{"compound": "Y3Mg3RhAl2", "space_group": "P-62m", "method": "r2SCAN", "energy above the ground-state hull [meV per atom]": 53, "E_coh [eV/atom]": 3.77, "electronic density of states at the Fermi level N(E_F) [per eV per atom]": 0.84, "bare electronic specific heat coefficient γ [mJ/(mol K²)]": 17.91, "calculated density [g/cm^3]": 4.01}
{"compound": "YbNi4B", "space_group": "P6/mmm", "method": "r2SCAN", "energy above the ground-state hull [meV per atom]": 0.0, "E_coh [eV/atom]": 4.86, "electronic density of states at the Fermi level N(E_F) [per eV per atom]": 1.06, "bare electronic specific heat coefficient γ [mJ/(mol K²)]": 15.00, "calculated density [g/cm^3]": 9.65}
{"compound": "TaS2", "space_group": "R-3m", "method": "r2SCAN+rVV10", "energy above the ground-state hull [meV per atom]": 28, "E_coh [eV/atom]": 6.01, "electronic density of states at the Fermi level N(E_F) [per eV per atom]": 0.46, "bare electronic specific heat coefficient γ [mJ/(mol K²)]": 3.27, "calculated density [g/cm^3]": 6.83, "energy of formation including the spin-orbit interaction [eV/atom]": -1.175, "experiment": "TaS2 (1T, P-3m1): Sommerfeld coefficient 1.401 mJ/(mol K²) (quenched; linear fit, low-temperature points deviate upward, low-temperature heat capacity); TaS2 (P63/mmc): formation enthalpy -354 kJ/mol (powder, Kubaschewski's thermochemical tables); TaS2 (hexagonal): density 6.86 g/cm³ (298 K); TaS2 (phase not stated): cohesive energy 5.87 eV per atom"}
{"compound": "Sr3Pt3Zn", "space_group": "Cmcm", "method": "r2SCAN", "energy above the ground-state hull [meV per atom]": 4, "E_coh [eV/atom]": 4.27, "electronic density of states at the Fermi level N(E_F) [per eV per atom]": 0.40, "bare electronic specific heat coefficient γ [mJ/(mol K²)]": 6.58, "calculated density [g/cm^3]": 8.85, "energy of formation including the spin-orbit interaction [eV/atom]": -0.818}
{"compound": "VCrGaC", "space_group": "P-3m1", "method": "r2SCAN", "energy above the ground-state hull [meV per atom]": 32, "E_coh [eV/atom]": 4.99, "electronic density of states at the Fermi level N(E_F) [per eV per atom]": 0.51, "bare electronic specific heat coefficient γ [mJ/(mol K²)]": 4.80, "calculated density [g/cm^3]": 6.55}
{"compound": "bismuth-IV (Bi)", "method": "r2SCAN+rVV10", "energy above the ground-state hull [meV per atom]": 123, "E_coh [eV/atom]": 2.42, "electronic density of states at the Fermi level N(E_F) [per eV per atom]": 0.45, "bare electronic specific heat coefficient γ [mJ/(mol K²)]": 1.07, "calculated density [g/cm^3]": 10.95, "energy of formation including the spin-orbit interaction [eV/atom]": 0.141, "experiment": "Bi (R-3m): cohesive energy 208 kJ/mol, or 2.16 eV per atom (enthalpy of atomization), Sommerfeld coefficient 0.008 mJ/(mol K²); Bi (trigonal, R-3m): density 9.75 g/cm³ (298 K)"}
{"compound": "Ca3Ag2Sn", "space_group": "P4/mmm", "method": "r2SCAN", "energy above the ground-state hull [meV per atom]": 90, "E_coh [eV/atom]": 2.97, "electronic density of states at the Fermi level N(E_F) [per eV per atom]": 0.51, "bare electronic specific heat coefficient γ [mJ/(mol K²)]": 7.14, "calculated density [g/cm^3]": 4.84, "energy of formation including the spin-orbit interaction [eV/atom]": -0.433}
{"compound": "Au3Sn4As", "space_group": "Cmmm", "method": "r2SCAN", "energy above the ground-state hull [meV per atom]": 35, "E_coh [eV/atom]": 3.35, "electronic density of states at the Fermi level N(E_F) [per eV per atom]": 0.41, "bare electronic specific heat coefficient γ [mJ/(mol K²)]": 7.76, "calculated density [g/cm^3]": 10.23, "energy of formation including the spin-orbit interaction [eV/atom]": -0.078}
{"compound": "TaWB2", "space_group": "Pmc21", "method": "r2SCAN", "energy above the ground-state hull [meV per atom]": 8, "E_coh [eV/atom]": 7.71, "electronic density of states at the Fermi level N(E_F) [per eV per atom]": 0.36, "bare electronic specific heat coefficient γ [mJ/(mol K²)]": 3.40, "calculated density [g/cm^3]": 14.89, "energy of formation including the spin-orbit interaction [eV/atom]": -0.628}
{"compound": "Y3NiGa10", "space_group": "Pmmm", "method": "r2SCAN", "energy above the ground-state hull [meV per atom]": 0.0, "E_coh [eV/atom]": 3.84, "electronic density of states at the Fermi level N(E_F) [per eV per atom]": 0.22, "bare electronic specific heat coefficient γ [mJ/(mol K²)]": 7.3, "calculated density [g/cm^3]": 6.50}
{"compound": "Nb4ZnC2As", "space_group": "P-6m2", "method": "r2SCAN", "energy above the ground-state hull [meV per atom]": 60, "E_coh [eV/atom]": 6.24, "electronic density of states at the Fermi level N(E_F) [per eV per atom]": 0.33, "bare electronic specific heat coefficient γ [mJ/(mol K²)]": 6.32, "calculated density [g/cm^3]": 7.70}
{"compound": "Sc6RuSb2", "space_group": "P-62m", "method": "r2SCAN", "energy above the ground-state hull [meV per atom]": 12, "E_coh [eV/atom]": 4.71, "electronic density of states at the Fermi level N(E_F) [per eV per atom]": 0.79, "bare electronic specific heat coefficient γ [mJ/(mol K²)]": 16.65, "calculated density [g/cm^3]": 5.09, "energy of formation including the spin-orbit interaction [eV/atom]": -0.755}
{"compound": "Ta4W3Ru", "space_group": "Pmmm", "method": "r2SCAN", "energy above the ground-state hull [meV per atom]": 4, "E_coh [eV/atom]": 7.98, "electronic density of states at the Fermi level N(E_F) [per eV per atom]": 0.40, "bare electronic specific heat coefficient γ [mJ/(mol K²)]": 7.60, "calculated density [g/cm^3]": 17.3, "energy of formation including the spin-orbit interaction [eV/atom]": -0.232}
{"compound": "AgGa4Al", "space_group": "C2/c", "method": "r2SCAN", "energy above the ground-state hull [meV per atom]": 123, "E_coh [eV/atom]": 2.86, "electronic density of states at the Fermi level N(E_F) [per eV per atom]": 0.36, "bare electronic specific heat coefficient γ [mJ/(mol K²)]": 5.16, "calculated density [g/cm^3]": 6.43}
{"compound": "B2 AgZn", "method": "r2SCAN", "energy above the ground-state hull [meV per atom]": 17, "E_coh [eV/atom]": 2.20, "electronic density of states at the Fermi level N(E_F) [per eV per atom]": 0.23, "bare electronic specific heat coefficient γ [mJ/(mol K²)]": 1.10, "calculated density [g/cm^3]": 9.29}
{"compound": "FeNi8B2", "space_group": "C2/m", "method": "r2SCAN", "energy above the ground-state hull [meV per atom]": 106, "E_coh [eV/atom]": 5.04, "electronic density of states at the Fermi level N(E_F) [per eV per atom]": 0.69, "bare electronic specific heat coefficient γ [mJ/(mol K²)]": 17.8, "calculated density [g/cm^3]": 8.34}
{"compound": "Ca2PdIn", "space_group": "R3m", "method": "r2SCAN+rVV10", "energy above the ground-state hull [meV per atom]": 166, "E_coh [eV/atom]": 3.37, "electronic density of states at the Fermi level N(E_F) [per eV per atom]": 0.68, "bare electronic specific heat coefficient γ [mJ/(mol K²)]": 6.44, "calculated density [g/cm^3]": 4.83}
{"compound": "Au2BiP2", "space_group": "Cmcm", "method": "r2SCAN", "energy above the ground-state hull [meV per atom]": 0.0, "E_coh [eV/atom]": 3.31, "electronic density of states at the Fermi level N(E_F) [per eV per atom]": 0.36, "bare electronic specific heat coefficient γ [mJ/(mol K²)]": 4.20, "calculated density [g/cm^3]": 10.44, "energy of formation including the spin-orbit interaction [eV/atom]": -0.143}
{"compound": "CoMnGaSe4", "space_group": "P4122", "method": "r2SCAN", "energy above the ground-state hull [meV per atom]": 67, "E_coh [eV/atom]": 3.57, "electronic density of states at the Fermi level N(E_F) [per eV per atom]": 0.14, "bare electronic specific heat coefficient γ [mJ/(mol K²)]": 2.38, "calculated density [g/cm^3]": 5.76}
{"compound": "NiRhTe6", "space_group": "R-3", "method": "r2SCAN", "energy above the ground-state hull [meV per atom]": 107, "E_coh [eV/atom]": 3.12, "electronic density of states at the Fermi level N(E_F) [per eV per atom]": 0.57, "bare electronic specific heat coefficient γ [mJ/(mol K²)]": 10.80, "calculated density [g/cm^3]": 7.84, "energy of formation including the spin-orbit interaction [eV/atom]": -0.159}
{"compound": "Ti4Ir5Al", "space_group": "P4/mmm", "method": "r2SCAN", "energy above the ground-state hull [meV per atom]": 110, "E_coh [eV/atom]": 6.69, "electronic density of states at the Fermi level N(E_F) [per eV per atom]": 1.05, "bare electronic specific heat coefficient γ [mJ/(mol K²)]": 24.8, "calculated density [g/cm^3]": 13.33, "energy of formation including the spin-orbit interaction [eV/atom]": -0.886}
{"compound": "Ga2SnBi2", "space_group": "P4/mbm", "method": "r2SCAN+rVV10", "energy above the ground-state hull [meV per atom]": 206, "E_coh [eV/atom]": 2.72, "electronic density of states at the Fermi level N(E_F) [per eV per atom]": 0.48, "bare electronic specific heat coefficient γ [mJ/(mol K²)]": 5.70, "calculated density [g/cm^3]": 8.42, "energy of formation including the spin-orbit interaction [eV/atom]": 0.223}
{"compound": "CuZnF6", "space_group": "P-31c", "method": "r2SCAN", "energy above the ground-state hull [meV per atom]": 45, "E_coh [eV/atom]": 3.09, "electronic density of states at the Fermi level N(E_F) [per eV per atom]": 0.26, "bare electronic specific heat coefficient γ [mJ/(mol K²)]": 4.88, "calculated density [g/cm^3]": 4.53}
{"compound": "VCoPt2", "space_group": "P4/mmm", "method": "r2SCAN", "energy above the ground-state hull [meV per atom]": 30, "E_coh [eV/atom]": 5.62, "electronic density of states at the Fermi level N(E_F) [per eV per atom]": 0.69, "bare electronic specific heat coefficient γ [mJ/(mol K²)]": 6.52, "calculated density [g/cm^3]": 15.06, "energy of formation including the spin-orbit interaction [eV/atom]": -0.422}